{"formula": "RbK2AsCl6", "sg": "R3", "xc": "r2SCAN+rVV10", "energy offset between the first and second valence bands [eV]": 0.85}
{"formula": "Zn2AuGaTe4", "sg": "I-42m", "case": "at 300 K", "xc": "r2SCAN+rVV10", "a-axis phonon thermal conductivity κ_ph [W/(m·K)]": 1.7, "b-axis lattice thermal conductivity [W/(m·K)]": 1.7, "LTC along the c-axis [W/(m·K)]": 1.4}
{"formula": "SrNi12B6", "sg": "R-3m", "xc": "r2SCAN", "free-carrier plasma energy without interband screening [eV]": 3.24, "lowest plasmon frequency [eV]": 16.86, "plasmonic FOM (−Re ε/Im ε) at 633 nm": 0.33, "absorptance averaged over the solar spectrum in the opaque limit [%]": 40, "visible light transmittance of a 10 nm film [%]": 28, "width of the hyperbolic frequency range [eV]": 0.00}
{"formula": "ordered Cd0.8Zn0.2Se0.2Te0.8", "sg": "I-4m2", "case": "-0.75% equibiaxial strain in (001)", "xc": "HSE06", "lowest zone-center optical phonon frequency (negative if imaginary) [1/cm]": 31.23}
{"formula": "KTlHg2F8", "sg": "P2/m", "xc": "r2SCAN", "hole eff. mass (b direction) [m_e]": 4.0, "effective mass of holes in a direction inclined at 9° to [101] [m_e]": 9.7, "valence-band hole effective mass at an angle of 24° to a [m_e]": 33}
{"formula": "MgLa2PbO6", "sg": "R-3", "xc": "LDA", "theoretical minimum vertical band gap [eV]": 2.791}
{"formula": "Rh3Si2", "sg": "P-3m1", "xc": "r2SCAN", "absorption cross section per unit volume of a small sphere in water from 400 to 700 nm [μm²/μm³]": 16, "absorption cross section per unit volume of a small sphere in water from 700 to 1350 nm [μm²/μm³]": 6.9}
{"formula": "YSc3InN5", "sg": "Imm2", "xc": "HSE06", "theoretical band gap E_g [eV]": 1.61}
{"formula": "Sc3Mn2Si3", "sg": "Cmcm", "xc": "r2SCAN", "PDOS(E_F) of scandium 3d orbitals per eV per atom of Sc": 0.74, "PDOS(E_F) of manganese 3d orbitals per eV per atom of Mn": 0.78, "PDOS(E_F) of silicon 3p orbitals per eV per atom of Si": 0.20}
{"formula": "TiNiRuGa", "sg": "F-43m", "xc": "r2SCAN", "imaginary dielectric function ε_2 (interband only) at 0.5 eV": 42, "imaginary dielectric function ε_2 (interband only) at 0.75 eV": 21, "imaginary dielectric function ε_2 (interband only) at 1 eV": 8.6, "imaginary dielectric function ε_2 (interband only) at 1.25 eV": 18, "imaginary dielectric function ε_2 (interband only) at 1.5 eV": 24, "imaginary dielectric function ε_2 (interband only) at 2 eV": 20}
{"formula": "amorphous SiO2/largely crystalline HfO2 with an oxide layer of 75% Ge and 25% Pr", "xc": "r2SCAN", "remark": "a learned potential made the glass", "Vth change [V]": -0.194, "thickness increment Δt [Å]": 2.721, "per-cation energy referenced to the corresponding crystalline oxide [eV]": 0.060}
{"formula": "amorphous Si0.8B0.2O0.391N1.006", "xc": "r2SCAN+rVV10", "remark": "a learned potential made the glass", "harmonic heat capacity at 100 K [kJ/(kg K)]": 0.180, "harmonic heat capacity at 150 K [kJ/(kg K)]": 0.333, "harmonic heat capacity at 200 K [kJ/(kg K)]": 0.476, "harmonic heat capacity at 250 K [kJ/(kg K)]": 0.604, "harmonic heat capacity at 300 K [kJ/(kg K)]": 0.714, "harmonic heat capacity at 400 K [kJ/(kg K)]": 0.885}
{"formula": "Zr3VS8", "sg": "R-3m", "xc": "r2SCAN+rVV10", "local magnetic moment on V [Bohr magnetons]": 1.01}
{"formula": "hexagonal chromium disilicide", "case": "pressure: 15 GPa", "xc": "PET-OMat-S (machine-learned potential)", "mean atomic volume [Å³ per atom]": 11.1, "expt.": "CrSi2 (P6422) at ambient pressure: volume 12.02 Å³/atom (diffraction)"}
{"formula": "BiTeO4", "sg": "C2", "xc": "r2SCAN", "convex hull distance ΔE_hull [meV/atom]": 0.0, "cohesive energy [eV per atom]": 3.88, "mass per unit volume [g cm⁻³]": 7.92, "ΔH_f (incl. SOC) [eV per atom]": -1.128}
{"formula": "PtPd", "sg": "P6_3/mmc", "case": "fixed PtAu cell", "xc": "HISS", "electronic DOS in a window of about ±0.2 eV centered on the Fermi energy [states/eV per atom]": 1.223, "average Fermi velocity [10⁵ m/s]": 4.143}
{"formula": "PrErH2Cl4", "sg": "P-6m2", "case": "Zr(Pr) defect, in equilibrium with the host's decomposition products", "xc": "r2SCAN+rVV10 with HSE06 band edges", "E_form at the VBM (q = +1) [eV]": -1.43, "E_form at the VBM (q = 0) [eV]": 2.16, "E_form at the VBM (q = -1) [eV]": 7.15}
{"formula": "KCaFeCl5", "sg": "C2/c", "xc": "HSE06", "maximum absolute local magnetic moment on Fe (atomic-sphere integration) [Bohr magnetons]": 3.51}
{"formula": "PaAt4", "sg": "C2/m", "xc": "HSE06", "theoretical band gap E_g [eV]": 2.60}
{"formula": "(11-1) La3Ti2Ge4N11 surface", "sg": "Pc", "xc": "r2SCAN", "remark": "may be polar", "specific surface energy [J/m²]": 1.47}
{"formula": "La2Pt4AuSi3", "sg": "P-4m2", "xc": "r2SCAN", "absorption cross section per unit volume of a small sphere in water from 400 to 700 nm [μm²/μm³]": 19, "absorption cross section per unit volume of a small sphere in water from 700 to 1350 nm [μm²/μm³]": 6.7}
{"formula": "K2ReBr4Cl2", "sg": "C2/m", "xc": "r2SCAN+rVV10", "electron band mass [m_e]": 2.60}
{"formula": "La3IrC4", "sg": "C2/m", "xc": "r2SCAN", "ε_1 at 633 nm": -1.6, "imaginary part of the dielectric constant at a wavelength of 633 nm": 9.2}
{"formula": "Sc6MgNi2", "sg": "Immm", "xc": "r2SCAN", "reflectivity for light of wavelength 450 nm [%]": 50, "reflectivity for light of wavelength 550 nm [%]": 51, "reflectivity for light of wavelength 633 nm [%]": 54, "reflectivity for light of wavelength 650 nm [%]": 54}
{"formula": "NaMg2(SO3)2(OH)·H2O", "sg": "P-1", "xc": "r2SCAN+rVV10", "geometric thickness of one layer (without vdW radii) [Å]": 7.35, "layer-to-layer distance in the crystal [Å]": 6.65, "shortest distance between atoms in adjacent layers [Å]": 1.75}
{"formula": "SrNiAuP", "sg": "P4/nmm", "xc": "r2SCAN", "strontium electric field gradient (V_zz) [×10²¹ V/m²]": -5.06, "asymmetry parameter η of the Sr EFG tensor": 0.00, "abs(C_Q) for Sr [MHz]": 37.3, "highest ν_NQR(Sr) [MHz]": 6.22, "nickel electric field gradient (V_zz) [×10²¹ V/m²]": 0.89, "asymmetry parameter η of the Ni EFG tensor": 0.00}
{"formula": "Ti2In", "sg": "Cmcm", "xc": "r2SCAN", "remark": "The state that began with all its spins parallel has lost its moments, and lies 35 meV per spin above this order in r2SCAN, which is far less than parallel spins do in the model. So its spins don't follow the model, and none of these values can be relied on", "Curie-Weiss temperature θ_CW [K]": -298}
{"formula": "Na2MnGeF6", "sg": "R3", "xc": "r2SCAN + spin-orbit coupling", "net spin magnetization [T]": 0.43}
{"formula": "Li16Cu32GaGe3Si12", "sg": "Fmmm", "xc": "r2SCAN", "magnetic moment per atom [Bohr magnetons per atom]": 0.00}
{"formula": "Na3PbIn3Br8", "sg": "R-3m", "xc": "r2SCAN shifted to the HSE06 gap + spin-orbit coupling", "direct absorption edge (α = 1 μm⁻¹) [eV]": 3.34, "theoretical offset of the absorption onset above the band gap [eV]": 0.53, "direct absorption edge (α = 10 μm⁻¹) [eV]": 3.86, "optical absorption coefficient for vertical transitions at a wavelength of 589 nm [per μm]": 0.00, "ideal PCE at 0.5 μm absorber thickness (direct transitions only) [%]": 1.7}
{"formula": "Cs3Cr2Br7", "sg": "I4/mmm", "xc": "r2SCAN+U+rVV10", "mean atomic volume [Å³ per atom]": 33.0}
{"formula": "PtPdAgIn", "sg": "Pmmm", "xc": "PBEsol", "B_0 [GPa]": 168}